Formula  Symmetry  System  measured  Theory  Shear modulus (Hill average) [GPa]  Young's modulus (Hill average) [GPa]  Elastic constant C11 [GPa]  Elastic constant C12 [GPa]  Elastic constant C13 [GPa]  Elastic constant C33 [GPa]
wurtzite CdS  P63mc  at 3 GPa  CdS (P63mc) at ambient pressure: Young's modulus 45 GPa, C11 90.7 GPa, C13 51 GPa; CdS (hexagonal, P63mc) at ambient pressure: shear modulus 15 GPa (293 K, polycrystal average from single-crystal data), C33 93.6 GPa (single crystal, constant electric field); CdS (wurtzite, P63mc) at ambient pressure: C12 50.4 GPa  PET-OMAD-S (machine-learned potential)  13.97  39.40  92.51  67.71  58.70  106.4